Computed values

compound; space group; system; measured; method; result
Si₂GeGa; Cm, No. 8; -; -; PBEsol; E_form 0.2 eV per atom
Nb₃SBr₇; P3m1, No. 156; temperature: 600 K; -; r2SCAN+rVV10; "lattice thermal conductivity (κl) along [100] 2.8 W/(m K); κL,b 2.8 W/(m K); lattice thermal conductivity along the c axis 0.64 W/(m K)"
Al₃Au₄MgBa₂; P4̄m2, No. 115; -; -; r2SCAN; "unscreened intraband plasma energy 4.14 eV; minimum unscreened plasma energy over polarizations 3.56 eV; lowest plasmon energy 8.15 eV; plasmonic FOM (−Re ε/Im ε) at 633 nm 0.58; solar absorptance at zero transmittance 33 %; T_lum (film thickness 10 nm) 29 %"
KLiPbCl6; P312; -; -; r2SCAN+rVV10; "m* of holes parallel to the (001) plane 8.1 m_0; m*h,∥c 10 m_0"
NiIrGe2; Pmc21; -; -; r2SCAN; "unscreened intraband plasma energy 3.53 eV; minimum unscreened plasma energy over polarizations 2.76 eV; lowest plasmon energy 19.78 eV; solar absorptance at zero transmittance 48 %; T_lum (film thickness 10 nm) 24 %; energy width ΔE of the hyperbolic window 0.00 eV"
Cu₂Rb₃F₆; I4/mmm, No. 139; -; -; r2SCAN+U; degree of transport spin polarisation -100 %
Fe₆LiGe₄; R3̄m, No. 166; -; Fe6LiGe4 (monoclinic, C2/m): density 7.1 g/cm³ (directly measured, not X-ray density); r2SCAN; "shear modulus G 67.9 GPa; elastic modulus 173 GPa; lateral contraction ratio ν 0.27; ρ 7.27 g/cm^3; bulk modulus B 125 GPa; universal elastic anisotropy index 0.80"
CoMnSeO6; C2/c; -; -; r2SCAN+U; "electron density-of-states effective mass 0.74 m_0; NC (300 K) 1.6e+19 per cm³; spacing of the two lowest conduction bands in the spin channel of the CBM 0.77 eV; energy offset to the CBM of the other spin channel 1.76 eV; effective mass of a hole (m*h) 3.3 m_0; effective hole mass for density of states calculations 3.6 m_0"
Mo₄V₃Sr₃S₁₄F₃; Pm, No. 6; spin polarization neglected; -; r2SCAN; volume per atom 19 Å3/atom
CaScO₄B; Pnma, No. 62; -; -; r2SCAN; "energy above the convex hull 0.0 meV/atom; atomisation energy per atom 6.74 eV per atom; ρ 3.29 g/cm^3"
Co₂TbGe₂; I4/mmm, No. 139; -; -; r2SCAN; "unscreened intraband plasma energy 3.55 eV; lowest plasmon energy 17.79 eV; solar absorptance at zero transmittance 48 %; T_lum (film thickness 10 nm) 35 %; average imaginary part of the interband relative permittivity (800–2500 nm) 24"
VCo; Pm3̄m, No. 221; -; -; r2SCAN+SOC; "density of electronic states g(E) within roughly 0.2 eV on either side of the Fermi level 0.512 states/eV per atom; maximum spin magnetic moment on a single atom 1.517 μB; max. abs. orbital moment on a single atom 0.042 μB"
RuNiLaSi₂; I4̄m2, No. 119; same cell size and shape as LaNiRuGe₂; -; BLYP; density of electronic states g(E) within roughly 0.2 eV on either side of the Fermi level 0.661 states/eV per atom
In₃PAs₂; P3̄m1, No. 164; -; In3PAs2 (alloy, F-43m): band gap 0.7 eV (0 K, transmission edge and photoluminescence); PBEsol+D3; theoretical band-gap energy 0.0 eV
Rh₂Mg₄La; P4₂/mnm, No. 136; -; -; r2SCAN; "L* value 82; redness (a*) 1; CIELAB b* 3; colour coordinate C* (CIELAB) 3"
BiAgPdMgNaSb; R3m, No. 160; -; -; r2SCAN+rVV10; "ρ 7.12 g/cm^3; atomisation energy per atom 2.98 eV per atom; DOS(EF) 0.46 per eV per atom"